DFT (r2SCAN) predicts that YPd14In in P4/mmm has a ρλ figure of merit along the worst transport axis of 15.6 ×10⁻¹⁶ Ω m².
DFT (r2SCAN) gives tetragonal Mn2CdGe in #107 (remark: doubtful: the cells may be in different spin or electronic states, so their differences needn't come from the stated change) a N(E) within ~0.2 eV of EF of 0.523 states/eV per atom and an average Fermi velocity of 2.403 10⁵ m/s.
DFT (r2SCAN) predicts that hexagonal SrSn3O4 in #190 has a density of 5.80 g cm⁻³, a formation energy ΔEcp relative to the most competing phases of 72 meV atom⁻¹ and an energy of cohesion of 4.70 eV atom⁻¹.
r²SCAN+U predicts that rhombohedral CrWF6 in #148 has a phonon cut-off frequency ν_max of 669 cm-1, a highest longitudinal-optic mode frequency at the Brillouin zone centre of 665 cm-1, a phonon band centre of 305 cm-1, a Debye temperature from the mean phonon frequency of 585 K, a maximum phonon gap of 79 cm-1 and a ZPE of 56.7 meV atom⁻¹.
DFT (r2SCAN) gives wolframite-type indium vanadate in #13 a minimum optical phonon frequency ω_min at the Γ point (imaginary modes negative) of 92.88 cm-1.
r²SCAN+rVV10 gives amorphous Ti61Ta33Nb6 oxide (remark: a learned potential made the glass; this method failed its lab check; its conductivities tend to be low) a 600 K thermal conductivity by the Allen-Feldman (AF) method of 1.10 W m-1 K-1.
DFT (r2SCAN) gives CaYRhPt in F-43m a CIELAB lightness of 79, a color coordinate a* of 0.00, a CIE 1976 b* coordinate of 8 and a chroma (C*ab) of 8.
r²SCAN+U gives triclinic MgV2(PO4)2(OH)2 in #2 a VB1–VB2 splitting in the spin channel of the VBM of 0.19 eV.
DFT (r2SCAN) predicts that triclinic RaGa2SiS6 in #1 has a computed Eg of 3.39 eV.
DFT (r2SCAN) gives triclinic Li3CuNb4O12 in #1 an electron DOS mass mde of 5.4 m0, a conduction-band effective DOS at 300 K of 3.2e+20 cm^-3, an energy offset of the second conduction band from the first of 0.01 eV, an effective hole mass of 9.0 m0, a density of states effective mass of holes of 16 m0 and a valence band effective density of states Nv at 300 K of 1.7e+21 cm^-3.
hybrid DFT (HSE06) predicts that triclinic HgAtF in #2 has a computed lowest direct bandgap of 1.37 eV, a computed Eg^SOC of 0.63 eV and a computed minimum direct band gap with spin-orbit coupling of 0.74 eV.
r²SCAN with spin–orbit coupling predicts that 2H-lead iodide has an undoped Seebeck coefficient at 900 K in the density-of-states scattering model of -832 uV/K.
DFT (r2SCAN) predicts that Ba2AgSi3 in Fddd has a modulus of elasticity in shear of 39.3 GPa, a Young's modulus of 95.1 GPa, a negative ratio of transverse to axial strain of 0.21, a density of 4.85 g cm⁻³, a bulk modulus of elasticity of 54.3 GPa and a universal anisotropy index A^U of 0.22.
vdW-DF3-opt2 predicts that rhombohedral cesium hexafluoroiodate(V) (CsIF6) in #148 ((10-10) in-plane biaxial strain of +1%) has a V/N of 18.6 Å³/atom.
r²SCAN+rVV10 gives monoclinic Tl2UGeTe4 in #10 an energy above the ground-state hull of 40 meV atom⁻¹, an energy of cohesion of 3.61 eV atom⁻¹ and a density of 7.65 g cm⁻³.
r²SCAN with HSE06 band edges predicts that a Sr vacancy in monoclinic Sr4O(SeO3)Se2 in #6 (2c position, (x, y, z) = (0.75, 0.28, 0.5), growth chemical potentials minimizing the defect's E_form) (remark: further charges may be stable) has an E_f(q = +2, EF = E_VBM) of 2.41 eV, an E_f(q = 0, EF = E_VBM) of 1.68 eV, an E_f(q = -1, EF = E_VBM) of 3.22 eV and an E_f(q = -2, EF = E_VBM) of 4.37 eV.
r²SCAN with spin–orbit coupling predicts that trigonal Tl6TeS2 in #157 has a r²SCAN bandgap including SOC of 0.91 eV.
r²SCAN+U+rVV10 shifted to the HSE06 gap gives K2InTiCl6 in P-1 a static index of refraction (electronic only) of 1.85, a high-frequency dielectric constant of 3.44, a real part of the complex refractive index at 589 nm of 1.94, a long-wavelength refractive-index anisotropy of 0.042, a birefringence at 589 nm of 0.056 and a lowest photon energy with direct absorption coefficient α_dir ≥ 1 μm⁻¹ of 2.72 eV.
DFT (r2SCAN) gives orthorhombic Ca4AlGe3 in #25 an optical absorption per unit volume of a small spherical particle in water between 400 and 700 nm of 12 μm²/μm³ and an optical absorption per unit volume of a small spherical particle in water between 700 and 1350 nm of 6.1 μm²/μm³.
DFT (r2SCAN) gives La2Co3 in Cmce a density of 7.56 g cm⁻³, a formation energy ΔEcp relative to the most competing phases of 37 meV atom⁻¹, an energy of cohesion of 4.43 eV atom⁻¹ and a DOS at EF of 0.69 per eV per atom.
DFT (r2SCAN) gives monoclinic La3ThPa2N6 in #12 a CIELAB lightness of 63, a color coordinate a* of 1, a CIE 1976 b* coordinate of 24 and a chroma (C*ab) of 24.
r²SCAN+rVV10 gives orthorhombic Sr5Si2As6 in #55 a Sr 4d projected DOS at the Fermi level (states/eV per Sr atom) of 0.005, a Si 3p projected DOS at the Fermi level (states/eV per Si atom) of 0.001, an As 4s projected DOS at the Fermi level (states/eV per As atom) of 0.00 and an As 4p projected DOS at the Fermi level (states/eV per As atom) of 0.034.
DFT (r2SCAN) gives monoclinic SnNb5Se8 in #12 a DOS at the Fermi level (SOC included) of 0.37 per eV per atom.
hybrid DFT (HSE06) predicts that orthorhombic MgTeO4 in #65 has a computed Eg of 2.77 eV.
DFT (r2SCAN) gives Mg at an interstitial site in Ruddlesden–Popper Sr4Ti3O10 (remark: may include the filling of a band) an E_bind (single Mg interstitial) of -2.19 eV and an intercalation voltage for one added Mg atom of -1.09 V.
MACE-MPA-0 (machine-learned potential) gives Y2OH4 in R-3m a minimum optical phonon frequency ω_min at the Γ point (imaginary modes negative) of 113.2 cm-1.
DFT (r2SCAN) gives trigonal SrNbSbO6 in #163 an electron band mass of 0.98 m0.
r²SCAN+rVV10 predicts that an YAlO3(110) [Pnma]/MgTiO3(0001) [R-3] stack, fit 3 has an ideal work of separation of 1.92 J/m2, a minimum interfacial distance of 1.98 Å and a dipole potential step across the interface of -0.205 eV.
PBEsol+DMFT at 600 K with a fixed double counting, paramagnetic gives Zr2Ni2In in P4/mbm a DMFT gap in the paramagnetic phase of 0.0 eV, a mass enhancement m*/m from DFT+DMFT of 1.08, a Sommerfeld coefficient γ per formula unit from DMFT of 7.8 mJ/(mol K²), a largest equal-time local moment along one axis in DMFT of 1.03 μB and a largest screened local moment along one axis from paramagnetic DMFT of 0.04 μB.
DFT (r2SCAN) gives orthorhombic InGaO3 in #33 a V/N of 11.9 Å³/atom. When InGaO3 (P63/mmc) is measured, the volume is 11.42 Å³/atom (diffraction).
r²SCAN+U gives monoclinic vanadium(III) fluoride (VF3) in #15 a density of 3.57 g cm⁻³. Measurements on VF3 (hexagonal, R-3c) find a density of 3.363 g/cm³.
DFT (r2SCAN) predicts that trigonal Hf6PtSn in #147 has a V/N of 20.4 Å³/atom.